Simulation summary

orthorhombic Cs₂PdPt₂S₄ (Fmmm); r²SCAN+rVV10; volumetric mass density: 6.29 g/cm3
RbBiSF2 (C2/m); r²SCAN+rVV10; volumetric mass density: 5.46 g/cm3; cohesive energy of the solid: 3.65 eV/atom
szomolnokite (FeSO4·H2O) (C2/c); DFT (PBEsol); volumetric mass density: 3.11 g/cm3 [experimental value: density 2.97 g/cm³ (szomolnokite, 298 K)]
orthorhombic Ba₂BiBrCl₆ (Imm2); r²SCAN+rVV10; volumetric mass density: 4.50 g/cm3; energy above the convex hull of competing phases: 99 meV per atom; cohesive energy of the solid: 3.80 eV/atom
tetragonal Cs₃KHBr₅ (P4mm); r²SCAN+rVV10; volumetric mass density: 3.94 g/cm3; energy above the convex hull of competing phases: 39 meV per atom; cohesive energy of the solid: 2.96 eV/atom
monoclinic ZrO(C₄O₄) (Pm); r²SCAN+rVV10; volumetric mass density: 2.49 g/cm3; cohesive energy of the solid: 6.49 eV/atom
triclinic Mn₃S₁₄ (P1̄); DFT (PBE); volumetric mass density: 2.10 g/cm3; energy above the convex hull of competing phases: 28 meV per atom; cohesive energy of the solid: 3.49 eV/atom; electronic DOS g(E_F): 0.05 per eV per atom
rhombohedral Sc₂AlO₃N (R3m); r2SCAN meta-GGA; volumetric mass density: 3.98 g/cm3; energy above the convex hull of competing phases: 76 meV per atom; cohesive energy of the solid: 6.71 eV/atom
rhombohedral Al₂SiCN₂ (R3m); r2SCAN meta-GGA; volumetric mass density: 3.25 g/cm3; energy above the convex hull of competing phases: 35 meV per atom; cohesive energy of the solid: 6.00 eV/atom
orthorhombic LaMnPt (Pnma); DFT (PBEsol); volumetric mass density: 10.30 g/cm3; electronic DOS g(E_F): 0.87 per eV per atom
cubic Sr₂ScUO₆ (Fm3̄m); r2SCAN meta-GGA; volumetric mass density: 6.23 g/cm3; cohesive energy of the solid: 6.52 eV/atom
chalcopyrite-type zinc germanium phosphide; r²SCAN+rVV10; volumetric mass density: 4.21 g/cm3; energy above the convex hull of competing phases: -46 meV per atom; cohesive energy of the solid: 3.49 eV/atom [experimental value: density 4.17 g/cm³ (chalcopyrite)]
orthorhombic scandium monocarbide (ScC) (Immm); r2SCAN meta-GGA; volumetric mass density: 3.63 g/cm3; cohesive energy of the solid: 6.35 eV/atom; electronic DOS g(E_F): 0.429 per eV per atom [experimental value: ScC (Fm-3m): density 3.59 g/cm³]
monoclinic LiCo₃O₆ (C2/m); r²SCAN+U; volumetric mass density: 4.71 g/cm3; energy above the convex hull of competing phases: 83 meV per atom
cubic LaBi₃ (Pm3̄m); DFT (PBEsol); volumetric mass density: 10.56 g/cm3; average distance from each atom to its closest neighbor: 3.492 Å; unit-cell edge length a: 4.938 Å; mean distance d_avg of the 12 nearest atoms from the La site: 3.492 Å [experimental value: a = 4.99 Å]
monoclinic Cu₂SeS₃ (P2₁/m); r²SCAN+rVV10; volumetric mass density: 4.62 g/cm3; energy above the convex hull of competing phases: 76 meV per atom; cohesive energy of the solid: 3.49 eV/atom; electronic DOS g(E_F): 0.10 per eV per atom